Simulation summary

Compound, Symmetry, observed, Method, Remark, ΔE_f [eV/atom]
Ta4W2Mo3, "P-3m1, no. 164", -, r²SCAN, -, -0.15
Rb2OsBr2Cl4, "Fmmm, no. 69", -, r2SCAN+rVV10, -, -1.37
Sr4PtAg3, "Pmm2, no. 25", -, r²SCAN, -, -0.45
HfLi2, P6/mmm, -, GGA-PBEsol, -, 0.38
SrMg5P4, "P-3m1, no. 164", -, r2SCAN+rVV10, -, -0.96
Zr2Cu, "I4/mcm, no. 140", Zr2Cu (I4/mmm): formation enthalpy -33 kJ/mol (by calorimetry), r²SCAN, -, -0.11
MnCuGa, "P-6m2, no. 187", -, AM05, doubtful: it includes the strain energy of another functional's geometry, -0.02
Sr2Rh4AuSb3, P-4m2, -, r²SCAN, -, -0.69
Pb2(C2O4)Cl2, "C2/m, no. 12", -, r²SCAN, -, -1.33
Nb3SBr6Cl, "P3m1, no. 156", -, r2SCAN+rVV10, -, -1.25
La2AuZn7, P-4m2, -, r²SCAN, -, -0.42
Sc3Zr2N4, "C2/m, no. 12", -, r²SCAN, -, -1.86
NaMoTl2F6, Fm-3m, -, r²SCAN, -, -2.50
ordered AgInSe0.5Te1.5, "C2, no. 5", -, GGA-PBEsol, -, -0.25
monoclinic yttrium oxytungstate, -, formation enthalpy -2929 kJ/mol, HSE, -, -3.13
Na5LiB6O12, "P1, no. 1", -, r²SCAN, -, -2.38
Rb2NaInICl3, "Pm, no. 6", -, HSE, -, -1.60
Sn3VS7Te, P3m1, -, optB86b-vdW, doubtful: it includes the strain energy of another functional's geometry, -0.56
CsRbCdZrO4, "I-4, no. 82", -, DFT-LDA, -, -2.23
Ga2AlBP4, "P-42m, no. 111", -, GGA-PBEsol, -, -0.31
CoPd2Ag, "R3m, no. 160", -, r²SCAN, -, 0.04
Cu4Ba2SrCaBi4, C2/m, -, AM05, doubtful: it includes the strain energy of another functional's geometry, -0.49
CoTiV4O12, "C2, no. 5", -, r2SCAN+U, -, -2.38
Rb2KGaSb2, Ibam, -, r2SCAN+rVV10, -, -0.54